Simulation summary

r2SCAN+U run on Ba2V5O8(PO4)4 [Cm] finished: electron mass (along c) = 1.3 m_e
r2SCAN+SOC run on trigonal Mg2Pd3Sb [P-3m1, no. 164], under biaxial strain of +2.4% in the (0001) plane, other dimensions fixed (remark: doubtful) finished: energy relative to the unstrained cell = 14.82 meV/atom
r2SCAN + spin-orbit coupling run on rhombohedral YFeF6 [R-3, no. 148] finished: magnetic anisotropy constant = -0.089 MJ/m³, magnetic anisotropy energy = -0.071 meV per magnetic atom
r²SCAN run on MnNi6Ir [P4/mmm] finished: energy of formation = -0.09 eV/atom
r²SCAN run on hexagonal ScGaO3 [P63/mmc, no. 194] finished: density = 4.91 g/cm³, energy above competing phases = 14 meV/atom, cohesive energy = 6.04 eV/atom
MACE-MPA-0 (machine-learned potential) run on cubic InZrCu4 [F-43m, no. 216] finished: lowest optical phonon at the zone centre (negative if imaginary) = 82.49 cm⁻¹
r²SCAN run on cubic Ni3Sb2S2 [I213, no. 199] finished: mean Bader charge (Ni) = 0.17 e, mean Bader charge (Sb) = 0.40 e, mean Bader charge (S) = -0.65 e
RPA+ on HSE06's orbitals run on Ge (germanium), P diffusing interstitially, charge state +1 (remark: The program warned of gap_may_close) finished: migration barrier (in all three dimensions) = 0.36 eV
r²SCAN run on rhombohedral YNb3(PO4)6 [R3, no. 146] finished: nearest neighbours (P–O) = 1.49 Å, nearest neighbours (Nb–O) = 1.94 Å, nearest neighbours (Y–O) = 2.20 Å
HSE06 run on BiScS3 [P21/m], Zr on Sc's site finished: transition level above valence band (+1/0) = 1.80 eV, transition level below conduction band (+1/0) = 0.01 eV
r2SCAN+rVV10 run on P63/mmc Ho(0001) on Fm-3m MgO(100) (remark: this method failed a lab check: work of separation) finished: work of separation = 1.01 J/m²
r2SCAN shifted to the HSE06 gap run on tetragonal TiO2 (titanium dioxide) [I4/mmm, no. 139] finished: onset of direct absorption at 1 per μm = 4.01 eV, calculated onset above band gap = 0.91 eV, onset of direct absorption at 10 per μm = 4.58 eV, direct absorption at 589 nm = 0.00 per μm, efficiency of an ideal solar cell 0.5 μm thick by direct absorption = 0.0 %
PET-OMAD-S (machine-learned potential) run on CsCl-type CaPd [Pm-3m, no. 221] finished: longitudinal speed of sound in a polycrystal = 3.808 km/s, transverse speed of sound in a polycrystal = 1.790 km/s, elastic Debye temperature = 218.0 K
HSE06+BSE run on rhombohedral CaSiF6 (calcium hexafluorosilicate) [R-3, no. 148], +1% [0001] uniaxial strain finished: binding energy of the lowest direct exciton = 2.204 eV, reflectance at 589 nm = 2.919 %, refractive index at 589 nm = 1.412, refractive index at 193 nm = 1.578, extinction coefficient at 193 nm = 0.000
GGA-PBEsol run on trigonal Ba3SeTe2 [P-3m1, no. 164], with the lattice vectors of Pb3SeTe2 finished: mean distance to the nearest neighbour = 3.141 Å, mean distance from the Ba site to its 6 nearest neighbours = 3.166 Å
r2SCAN+U+rVV10 run on monoclinic Na3MnBr6 [C2/c, no. 15] finished: mean Bader basin volume (Na) = 9.6 Å³, mean Bader basin volume (Mn) = 10.9 Å³, mean Bader basin volume (Br) = 40.0 Å³
HSE06 run on Rb2LiCoF6 [Immm] finished: calculated band gap = 4.06 eV
HSE06 run on double perovskite Ba2ScNbO6 [Fm-3m] finished: density = 6.096 g/cm³, mean distance to the nearest neighbour = 2.185 Å, lattice constant a = 8.213 Å, mean distance from the Sc site to its 6 nearest neighbours = 2.117 Å; vs experiment: a = 8.234 Å (X-ray powder diffraction)
r2SCAN+rVV10 run on Fm-3m CdF2(111) with an I41/amd Mo2N(101) overlayer finished: shortest distance across = 2.07 Å, interface dipole = -0.815 eV
r²SCAN run on Nb3CoAl3Si2 [P-62m] (remark: metallic, and in good metals electrons carry most of the heat) finished: electronic thermal conductivity by Wiedemann Franz at 300 K = 14 W/(m K), bulk over shear modulus = 2.04, longitudinal sound speed = 7.04 km/s, transverse sound speed = 3.83 km/s, mean sound speed = 4.27 km/s, Debye temperature = 520 K, minimum lattice thermal conductivity = 1.4 W/(m K)
r²SCAN run on tetragonal lead titanate finished: isochoric specific heat at 298 K = 0.331 J/(g K)
r²SCAN run on orthorhombic Sc2GeSe [Pmmn, no. 59] finished: interband ε2 (3 eV) = 11, interband ε2 (5 eV) = 7.0
r²SCAN run on monoclinic CrAu8Ga2 [C2/m, no. 12] finished: site moments (Cr) = 3.80 μB
r2SCAN+rVV10 run on Rb2CaH2Cl2 [I4/mmm] finished: energy above hull = 58 meV/atom, cohesive energy = 3.14 eV/atom, density = 2.71 g/cm³
rVV10 run on trigonal ZrSnPt3Se10 [P3m1, no. 156] finished: lowest optical phonon at the zone centre (negative if imaginary) = 16.75 cm⁻¹
r2SCAN+rVV10 shifted to the HSE06 gap run on Ba2CeBr8 [C2/m] finished: refractive index at long wavelengths = 1.88, electronic permittivity = 3.52, refractive index at 589 nm = 2.02, birefringence at long wavelengths = 0.054, birefringence at 589 nm = 0.116, onset of direct absorption at 1 per μm = 2.40 eV
r²SCAN run on rhombohedral Rh2AuSi4 [R-3m, no. 166] finished: width of hyperbolic range = 0.00 eV, mean interband ε2 from 800 to 2500 nm = 22
HSE06 run on monoclinic K3Zn2O4 [C2/c, no. 15] finished: calculated band gap = 0.00 eV
SevenNet-l3i5+D3(BJ) (machine-learned potential) run on CaLa2O4 [Fd-3m] finished: lowest optical phonon at the zone centre (negative if imaginary) = 47.60 cm⁻¹
r2SCAN+rVV10 shifted to the HSE06 gap run on orthorhombic TaO2Br (tantalum dioxybromide) [Cmcm, no. 63] finished: onset of direct absorption at 1 per μm = 3.21 eV, calculated onset above band gap = 0.41 eV, onset of direct absorption at 10 per μm = 3.38 eV, direct absorption at 589 nm = 0.00 per μm, efficiency of an ideal solar cell 0.5 μm thick by direct absorption = 3.0 %
r2SCAN+U shifted to the HSE06 gap run on Cs2Cr(NO3)5 [P3221] finished: refractive index at long wavelengths = 1.63, electronic permittivity = 2.65, refractive index at 589 nm = 1.65, birefringence at long wavelengths = 0.094, birefringence at 589 nm = 0.101, Abbe number = 34
r²SCAN run on rhombohedral Y3RuO6 [R-3, no. 148] finished: energy above hull = 61 meV/atom, cohesive energy = 6.71 eV/atom, density = 5.92 g/cm³